According to r2SCAN, the lithium interstitial neighboring a gallium-on-silicon substitution (Liᵢ–Ga_Si) in α-quartz O₂Si (space group P3₂21) (remark: Ga_Si–Li_i(-2) can rearrange into a lower defect; the host may rearrange around Ga_Si–Li_i(-2); some electrons of Ga_Si–Li_i(-2) may be the host's own; Ga_Si–Li_i can rearrange into a lower defect) has a metastable (1-/2-) CTL above the VBM of 5.81 eV.

According to r2SCAN, Cu₃S₃SeV (space group R3m) has a root-mean-square displacement of copper along the c axis at 298 K of 0.111 angstrom, a r.m.s. amplitude of thermal vibration of Cu transverse to the c-axis at T = 298 K of 0.113 angstrom, a root-mean-square displacement of vanadium along the c axis at 298 K of 0.077 angstrom, a r.m.s. amplitude of thermal vibration of V transverse to the c-axis at T = 298 K of 0.079 angstrom, a root-mean-square displacement of selenium along the c axis at 298 K of 0.086 angstrom and a r.m.s. amplitude of thermal vibration of Se transverse to the c-axis at T = 298 K of 0.101 angstrom.

According to r2SCAN, Pr3Re2N6 (space group I4/mmm) has a modulus of rigidity of 103 GPa and a modulus of elasticity of 266 GPa.

At the revPBE+D3 level, 3C-CSi (space group F-43m) shows an average volume per atom of 10.2 Å³ per atom. Experiment gives CSi (F-43m) a volume of 10.35 Å³/atom (diffraction).

At the r2SCAN level, As₂HLa₂P₃Si₂ (space group P2₁) shows a theoretical electronic band gap of 0.27 eV.

At the r2SCAN level, NbNi3Ga2 (space group P4/mmm) shows an unscreened free-electron (Drude) plasma energy of 6.18 eV, a smallest principal value of unscreened ħω_p of 4.88 eV, an energy of the lowest plasmon mode of 14.89 eV, a solar absorptance αs (opaque) of 39 %, a T_vis of a 10 nm film of 32 % and an energy width ΔE of the hyperbolic window of 0.00 eV.

At the r2SCAN level, Ga₃RuTm (space group Pm-3m) shows a λep of 0.37, a partial λ of the lowest three phonon branches relative to λ_tot of 18 %, a superconducting Tc without 4f moments of 0.11 K, an anisotropic-gap critical temperature with the 4f electrons treated as non-magnetic of 0.13 K, a McMillan Tc neglecting 4f magnetic moments of 0.13 K and a Tc (Allen-Dynes, no 4f moments) of 0.13 K.

At the r2SCAN+rVV10 level, BaGeRh (space group P4/nmm) shows a wavelength of the dip in reflectivity of 500 nm and a reflectance at the dip of 30 %.

According to HSE06, AsIrS₄ (space group C2/m) has a theoretical electronic band gap of 0.92 eV.

At the BEEF-vdW level, Tl2ZnSiTe4 (space group I-42m) shows an incompressibility of 21 GPa.

According to PBEsol, an antimony-on-tellurium substitution (Sb_Te) (site 2 of 2) in RbScTe₂ (space group R3m) (site fraction 1/14) (remark: doubtful) has a substitution energy of 1.75 eV.

According to PBEsol, GePtTi (space group P2₁/m) has an incompressibility of 169 GPa.

At the r2SCAN level, a nickel-on-aluminum substitution (Ni_Al) in amorphous AlN (atomic ratio Al:N = 50:50) (averaged over sites, Fermi level at the valence band maximum, both Ni and Al referenced to their fcc phases) (remark: the same calculation in HSE06 failed its lab check in oxides; a learned potential made the glass) shows an E_form for charge state +1 of 4.33 eV, an E_form for charge state 0 of 4.39 eV, an E_form for charge state -1 of 5.19 eV and an E_form for charge state -2 of 7.65 eV.

At the r2SCAN+rVV10 with HSE06 band edges level, interstitial H in Ca4As3 (space group Pbam) (in the growth that favours it most) shows an energy of formation for net charge +1 with the electron chemical potential at the VBM of 0.47 eV, an energy of formation for net charge -1 with the electron chemical potential at the VBM of 1.96 eV and an energy of formation for net charge -2 with the electron chemical potential at the VBM of 3.18 eV.

According to SCAN+rVV10, a neutral O interstitial in YAu2Al2 (space group I4/mmm) (25-atom cell) has a DOS near EF (about ±0.4 eV) of 0.420 states/eV per atom.

At the r2SCAN level, InNpO₆Tl₂ (space group Fm-3m) shows a DOS at the Fermi level (SOC included) of 0.31 per eV per atom.

According to r2SCAN, CrMnV₆ (space group Amm2) has a N(EF) of 0.87 per eV per atom.

According to r2SCAN+U, Fe₄La₃O₁₂Sr (space group Pm) has a N(EF) of 0.12 per eV per atom.

At the r2SCAN with HSE06 band edges level, K on Ba's site in Ba4Nb2TeO12 (space group R3m) (site 3a at 0 0 0.15) (remark: further charges may be stable) shows a (0/1-) CTL above the VBM of 0.91 eV.

According to r2SCAN+rVV10, Ba₄I₃Ni (space group P2/c) has an energy above hull (E_hull) of 15 meV/atom, an E_coh per atom of 3.44 eV per atom, a density ρ of 4.82 g/cc and an E_form (SOC) of -1.154 eV per atom.

At the r2SCAN + spin-orbit coupling level, CB electrons in BiOSe (space group I4/mmm) (remark: The undoped crystal's own electrons and holes change the coefficient by 10 μV/K or more up to 10¹⁸ per cm³ at 600 K and up to 10¹⁹ at 900 K, and the second set's often at heavier doping and lower temperature too. Those values hang on the gap, and on giving electrons and holes the same relaxation time. r2SCAN usually makes a gap too narrow. HSE06 gives these bands a gap of 0.86 eV) shows a thermopower S with 1e+18 carriers/cm³ at 900 K of -166 μV/K, a thermopower S with 1e+19 carriers/cm³ at 900 K of -243 μV/K, a thermopower S with 1e+20 carriers/cm³ at 900 K of -221 μV/K and a thermopower S with 1e+21 carriers/cm³ at 900 K of -76 μV/K.

At the r2SCAN level, Bi₆O₁₈RuTi₃ (space group P1) shows a Ti–O nearest-neighbor distance of 1.74 angstrom, a Ru–O nearest-neighbor distance of 1.84 angstrom and a Bi–O nearest-neighbor distance of 2.19 angstrom.

According to r2SCAN+rVV10, I4/mcm Ta2Si(101) on Pnma GeSe(100) has a minimum interfacial distance of 2.45 angstrom and an interfacial dipole of -0.13 eV.

According to r2SCAN, electron self-trapping in GeO₆Te₂ (space group P2₁/c) has a polaron self-trapping energy of 0.77 eV, an energy level below the conduction band minimum of 2.72 eV, an energy cost of the lattice distortion of 1.95 eV and a hopping barrier of 0.39 eV.